Simulation summary

InLa5Se4 (space group I4/m, tetragonal) by PET-OMat-S (machine-learned potential) → cell volume per atom 29.9 Å³ per atom
C16H15 (space group P-1, triclinic), under 1.5 GPa pressure by HSE06+D3(BJ) (remark: doubtful: the cell isn't fully relaxed) → cell volume per atom 7.8 Å³ per atom
Cs2Cd2InAlTe6 (space group C2) by hybrid DFT (HSE06) → cell volume per atom 40.4 Å³ per atom
BiSb2Se4 (space group R-3m, rhombohedral) by r²SCAN+rVV10 → cell volume per atom 28.0 Å³ per atom
Ir2PtCuAl4 (space group C222) by hybrid DFT (HSE06) → cell volume per atom 13.7 Å³ per atom
AuKTe (space group Pmma, orthorhombic) by r²SCAN+rVV10 → cell volume per atom 32.8 Å³ per atom [measured: AuKTe (P63/mmc): volume 30.36 Å³/atom (diffraction)]
Cl5Cs2Tl (space group I4mm, tetragonal), -1.5% uniaxial strain parallel to [110] by LAK → cell volume per atom 36.1 Å³ per atom [measured: unstrained Cl5Cs2Tl (Pnma): volume 32.49 Å³/atom (diffraction)]
AgAuGa2 (space group Cmcm, orthorhombic) by hybrid DFT (HSE06) → cell volume per atom 17.7 Å³ per atom
Co2Ni2Ga3 (space group R3) by DFT (r2SCAN) → cell volume per atom 11.8 Å³ per atom
CaRu2Ta (space group P4/mmm, tetragonal) by DFT (r2SCAN) → cell volume per atom 17.5 Å³ per atom
2H-CrS2 by r²SCAN+D3(BJ) → cell volume per atom 16.2 Å³ per atom
In4TeSe2 (space group Pnnm) by r²SCAN+rVV10 → cell volume per atom 29.2 Å³ per atom
AgMn2Te4Tl (space group I-42m, tetragonal) by HISS → cell volume per atom 33.6 Å³ per atom
Se3TeTiZr (space group P3m1, trigonal) by rVV10 → cell volume per atom 25.8 Å³ per atom
AsPSb2Sc4 (space group P-3m1, trigonal) by r²SCAN+SOC → cell volume per atom 22.5 Å³ per atom
TiNb7 (space group P4/mmm) by DFT-PBEsol → cell volume per atom 17.4 Å³ per atom